Formula; Space group; experiment; Theory; Heat of formation [eV atom⁻¹]
orthorhombic CoGa3; Cmcm, orthorhombic; CoGa3 (P42/mnm): formation enthalpy = -118 kJ/mol (by high-temperature direct synthesis calorimetry); r2SCAN; -0.11